Simulation summary

trigonal CoNi3Cu8 (P-3m1, #164) | PBEsol | density of states within about 0.4 eV of the Fermi energy 0.717 states/eV per atom | near-EF spin polarization -38.06 % | GH 73.88 GPa | VRH Young's modulus 196.0 GPa | elastic stiffness coefficient c11 324.4 GPa | elastic stiffness coefficient c12 141.4 GPa
tetragonal Ba2Ag3Au4In (P-4m2, #115) | r²SCAN | reflectance at 450 nm 63 % | reflectance at 550 nm 63 % | reflectance at 633 nm 66 % | reflectance at 650 nm 65 %
monoclinic Na3SmDy2S6 (C2/m, #12) | r²SCAN (remark: 4f levels left out) | hull distance 1 meV atom⁻¹ | ρ 4.44 g cm⁻³
trigonal CoRhZrTe6 (P-31m, #162) | r2SCAN+rVV10 | ρ 7.36 g cm⁻³ | energy above the convex hull of competing phases 32 meV atom⁻¹ | atomization energy per atom 4.08 eV per atom | N(EF) 0.48 per eV per atom
monoclinic Sr2CaTi3O9 (Pm, #6), V(O), Wyckoff position 1b at (0.57, 0.5, 0.98), most favourable chemical potential limit for the defect | r2SCAN with HSE06 band edges (remark: further charges may be stable) | defect formation energy of the +2 charge state for EF at the valence band edge -6.73 eV
Ag2ZnO2 (C2/c) | strained cells' levels (r2SCAN, without spin-orbit coupling) | electron DP constant 4.5 eV
rhombohedral Sr7CaPd2O12 (R32, #155) | r²SCAN (remark: without LO-TO splitting) | top zone-centre optical mode 551 cm-1
monoclinic Hf8C2O (C2/m, #12) | r²SCAN | optical dielectric constant (real part, 633 nm) 3.5 | imaginary part of the relative permittivity at 633 nm 15
tetragonal Sc2Mg2PtAuZn2 (P-4m2, #115) | r²SCAN | plasma frequency ωp 5.34 eV | Fermi velocity vF (rms) 6.12 ×10⁵ m/s | electrical resistivity times electron MFP 11.1 ×10⁻¹⁶ Ω m² | minimum unscreened plasma frequency 5.29 eV | ħω_p (max) 5.37 eV | figure of merit ρλ along the optimal transport axis 11.0 ×10⁻¹⁶ Ω m²
triclinic ZnCo(HPO3)2·5H2O (P-1, #2) | r2SCAN+U | hull distance 12 meV atom⁻¹ | ρ 2.32 g cm⁻³
β-MnSe | HSE06 | calculated Eg^dir 3.26 eV [expt.: MnSe (F-43m): band gap = 3.4 eV (film)]
YAgAuZn (F-43m) | r²SCAN | bare Drude plasma energy 5.69 eV | energy of the lowest-lying plasmon 11.74 eV | plasmonic figure of merit −ε′/ε″ at 633 nm 1.6 | solar absorptance at zero transmittance 30 % | T_vis of a 10 nm film 51 % | average interband ε₂ between 800 and 2500 nm 37
triclinic TiRuS3 (P-1, #2) | r2SCAN+rVV10 | ρ 4.87 g cm⁻³ | energy above the convex hull of competing phases 27 meV atom⁻¹ | atomization energy per atom 5.31 eV per atom
Mo(110) on a Mo2N(001) (anti-anatase structure) substrate | r2SCAN+rVV10 | work of interfacial separation per unit area 4.32 J/m2 | work of adhesion (capped at twice the metal surface energy) 4.32 J/m2 | equilibrium contact angle 73.7 deg | film–substrate separation 2.17 Å
tetragonal Sr2FeTcO6 (I4/m, #87) | r2SCAN+U | Sr 4d partial density of states at the Fermi level per eV per Sr atom 0.044 | Fe 3d partial density of states at the Fermi level per eV per Fe atom 0.068 | Tc 4d partial density of states at the Fermi level per eV per Tc atom 1.55 | O 2p partial density of states at the Fermi level per eV per O atom 0.21
trigonal RbTlWCl6 (P-31c, #163) | r2SCAN+U+rVV10 | electron DOS mass mde 4.1 m₀ | effective conduction band density of states (300 K) 2.1e+20 per cm³ | CB1–CB2 separation within the CBM spin channel 0.89 eV | effective mass (holes) 3.5 m₀ | mh* (DOS) 4.1 m₀ | effective density of states in the valence band at 300 K 2.1e+20 per cm³
monoclinic RbAu(SeO4)2 (C2/m, #12) | r²SCAN | hull distance 0.0 meV atom⁻¹ | atomization energy per atom 3.45 eV per atom | ρ 4.97 g cm⁻³ | formation energy per atom including spin-orbit coupling -0.796 eV per atom
tetragonal YBi2O4Br (P4/mmm, #123), at a temperature of 300 K | r²SCAN | intragrain lattice thermal conductivity along a for a grain size of 100 nm 7.5 W m-1 K-1 | lattice thermal conductivity along the b axis within a single 100 nm grain 7.5 W m-1 K-1 | c-axis κph within one 100 nm crystallite 0.89 W m-1 K-1
trigonal Ca2Ir12P7 (P-3, #147) | r²SCAN | ρ × λ (worst axis) 29.4 ×10⁻¹⁶ Ω m²
Ge35Sb24Te29S12 glass | r²SCAN (remark: a learned potential made the glass) | ε(0) 29.818
trigonal ScIn2N3 (P3m1, #156) | PBEsol | lowest zone-center optical phonon frequency (negative if imaginary) 71.18 cm-1
orthorhombic Sc3Zn11 (Immm, #71) | r²SCAN | Sc 3d partial density of states at the Fermi level per eV per Sc atom 1.23 | Zn 3d partial density of states at the Fermi level per eV per Zn atom 0.010
orthorhombic Ir6Cd3Al2Ga (Cmmm, #65) | PET-OMat-S (machine-learned potential) | incompressibility 182 GPa
AlInP2(100) [zincblende (110)] deposited on Si3Ge(112) [diamond structure (110)], coincidence cell 2 | r2SCAN+rVV10 | interface separation work (W_sep) 2.64 J/m2 | closest atomic contact across the interface 2.27 Å | interface dipole -0.27 eV